Computed values

beta1-AlCu3 (Fm-3m, cubic), (111)-plane biaxial strain: -1% / DFT (PBEsol) / lowest optical phonon frequency at Γ (imaginary shown as negative): 160.9 cm⁻¹
Rb3Y3NpO8 (R-3m) / r2SCAN meta-GGA / effective valence band density of states (300 K): 2.3e+21 cm^-3 / ΔE to next VB (same spin): 0.00 eV / absolute VBM↑–VBM↓ separation: 2.47 eV
LaSc3S6 (P21/c), no spin / r2SCAN+rVV10 / average volume per atom: 22.0 Å³/atom
tetragonal ordered Mg0.5Zn0.5Te (P-4m2, tetragonal) / HSE06 hybrid DFT / theoretical Eg (direct): 2.55 eV / theoretical band gap in the presence of spin-orbit coupling: 2.25 eV / theoretical min. direct gap (incl. SOC): 2.25 eV
NiAs-type MnSb (P63/mmc) / DFT (PBEsol) / electron-phonon resistivity at 300 K: 22.0 micro-ohm cm; vs observed: MnSb (P63/mmc): resistivity 100 μΩ cm (film, 75 nm, 295 K, Hall bar)
Ag2GeTe2Se (Cmc21) / r2SCAN with spin–orbit coupling (remark: The undoped crystal's own electrons and holes change the coefficient by 10 μV/K or more up to 10¹⁸ per cm³ at 300 K, up to 10¹⁹ at 600 K and up to 10²⁰ at 900 K, and the second set's often at heavier doping and lower temperature too. Those values, of which some even have their sign reversed, hang on the gap, and on giving electrons and holes the same relaxation time. r2SCAN usually makes a gap too narrow. HSE06 gives these bands a gap of 0.53 eV) / intrinsic a-axis conductivity per unit relaxation time (σa/τ) at T = 300 K: 0.046 ×10¹⁸ per Ω m s / intrinsic a-axis conductivity per unit relaxation time (σa/τ) at T = 600 K: 0.50 ×10¹⁸ per Ω m s / intrinsic a-axis conductivity per unit relaxation time (σa/τ) at T = 900 K: 1.3 ×10¹⁸ per Ω m s / intrinsic electrical conductivity in the b direction divided by the relaxation time at 300 K: 0.045 ×10¹⁸ per Ω m s / intrinsic electrical conductivity in the b direction divided by the relaxation time at 600 K: 0.51 ×10¹⁸ per Ω m s / intrinsic electrical conductivity in the b direction divided by the relaxation time at 900 K: 1.5 ×10¹⁸ per Ω m s
Ti2Ir9Ni (P4/mmm), neutral Ir vacancy (site 3 of 4), 48-atom cell, from the pure elements / PET-OMAD-S (machine-learned potential) / defect formation energy: 2.41 eV
β-Al1.25In0.25Ga0.5O3–β-Al1.5Ga0.5O3 heterointerface, strained to β-Al1.5Ga0.5O3 (−201) / a dielectric-dependent hybrid with spin–orbit coupling (remark: this method failed a lab check: barrier for holes) / valence band discontinuity ΔEv (positive if higher in β-Al1.25In0.25Ga0.5O3): 0.377 eV
orthorhombic Al7Ag5La (Imm2, orthorhombic) / r2SCAN meta-GGA / average volume of lanthanum atoms by Bader partitioning: 22.6 Å^3 / average volume of silver atoms by Bader partitioning: 21.6 Å^3 / average volume of aluminum atoms by Bader partitioning: 14.7 Å^3
orthorhombic K (Cmcm, orthorhombic) / r2SCAN meta-GGA / average volume of potassium atoms by Bader partitioning: 67.1 Å^3
orthorhombic Co2ZrEr (Amm2, orthorhombic) / MACE-MPA-0 (machine-learned potential) / bulk elastic modulus: 99 GPa
trigonal Hg2CaCs3Cl9 (P-3m1, trigonal) / r2SCAN+rVV10 / mh (∥ ab): 1.5 mₑ / effective hole mass along the crystallographic c axis: 2.0 mₑ